We ran r2SCAN+rVV10 on KZrSe2F in #11 and found that its density is 4.12 g/cm³, its energy above competing phases is -22 meV/atom and its cohesive energy is 4.89 eV/atom. When Mo2ReGaGe5 in #107 is calculated with r2SCAN, the energy of formation is -0.1 eV per atom. When InBNAs in #160 is calculated with PBEsol, the lowest optical phonon at the zone centre (negative if imaginary) is 52.20 cm⁻¹. We ran PET-OMAD on HfTiRe2 in #225 and found that its rise of pressure for each kelvin at fixed volume and 300 K by a learned potential is 4.19 MPa/K. We ran r2SCAN on Nb5N7 in #71 and found that its volume is 12 Å³ per atom. When beta-MgCl2 in #164 is calculated with HSE06, the computed band gap is 7.0 eV. Measurements on MgCl2 (R-3m) find a band gap of 9.2 eV. We ran r2SCAN on zircon-type EuPO4 and found that its density is 5.40 g/cm³ and its cohesive energy is 5.79 eV/atom. We ran PBEsol on CdTe (+2.4% biaxial strain in the (001) plane) and found that its bulk modulus is 38 GPa. Experiment gives unstrained CdTe (zincblende, F-43m) a bulk modulus of 42.4 GPa. We ran r2SCAN on Li2Mn3B2O7 in #9 and found that its energy of formation is -2.2 eV per atom. When AlN (-0.75% biaxial strain in the (0001) plane) is calculated with PBEsol, the hole mass (harmonic mean over directions) is 0.666 m_e, the energy relative to the unstrained cell is 1.763 meV/atom and the mean in-plane stress, positive in tension is -3.513 GPa. When NiTe in #194 (on the lattice of PdTe) is calculated with r2SCAN, the mean Fermi velocity is 4.278 10⁵ m/s, the spin polarisation near the Fermi level is -3.66 % and the largest spin moment on one atom is 0.151 μB. When Mg3Ga4S9 in #164 is calculated with r2SCAN+rVV10 (remark: or more), the hole mass in the heaviest direction is 50 mₑ. When Heusler ZrCu2Al in Fm-3m is calculated with PBEsol, the density is 6.918 g/cm³, the mean distance to the nearest neighbour is 2.674 Å, the lattice constant a is 6.176 Å and the mean distance from the Cu site to its 8 nearest neighbours is 2.674 Å. Measurements on ZrCu2Al (Fm-3m) find a = 6.216 Å. When AcPaO4 in #166 is calculated with r2SCAN, the shear modulus is 70 GPa and the Young's modulus is 186 GPa. When Li2ZrN2 in #164 (-1.6% biaxial strain in the (0001) plane) is calculated with MACE-MPA-0 (machine-learned potential), the energy relative to the unstrained cell is 6.264 meV/atom and the mean in-plane stress, positive in tension is -6.119 GPa. We ran PBEsol on Li2O in #225 (-2% biaxial strain in the (001) plane) and found that its energy relative to the unstrained cell is 4.691 meV/atom and its mean in-plane stress, positive in tension is -4.867 GPa. When B1 LiCl is calculated with PET-OMAD-S (machine-learned potential) (remark: without LO-TO splitting), the top optical phonon is 198 cm⁻¹. Measurements on LiCl (Fm-3m) find a highest zone-centre phonon of 201 cm⁻¹ (film, far-infrared transmission). When CaHo2S4 in #122 (no spin) is calculated with PBE, the volume is 21 Å³ per atom. We ran r2SCAN+rVV10 on PbCl2 in #225 and found that its static permittivity is 28. In the lab, PbCl2 (Pnma) shows a static permittivity of 33.5 (273 K, 0.5-3 MHz). When CsRbO in #216 is calculated with r2SCAN, the density is 4.60 g/cm³, the energy above competing phases is 44 meV/atom and the cohesive energy is 2.47 eV/atom. When Gd3Mg4Ag2 in #174 is calculated with PBE, the bulk modulus is 46 GPa. When double perovskite Ba2FeMoO6 in Fm-3m (double counting: fixed, kelvin: 600) is calculated with PBEsol+DMFT at 600 K with a fixed double counting, the magnetic ions' share of the states at the poorer edge of the gap by DMFT, taken as 0 if there is no gap or a wide band sets it is 8 %. When (NH4)2B4O7·H2O in C2 is calculated with r2SCAN, the volume is 9 Å³ per atom. We ran PBEsol on SrZn5 in #191 and found that its density of states within about 0.2 eV of the Fermi level is 0.374 states/eV per atom, its Drude plasma energy (mean over directions) is 5.994 eV, its Drude plasma energy (in the basal plane) is 5.675 eV, its Drude plasma energy (along c) is 6.587 eV, its resistivity times mean free path, ρλ (mean over directions) is 12.22 10⁻¹⁶ Ω m² and its resistivity times mean free path, ρλ (in the basal plane) is 12.97 10⁻¹⁶ Ω m².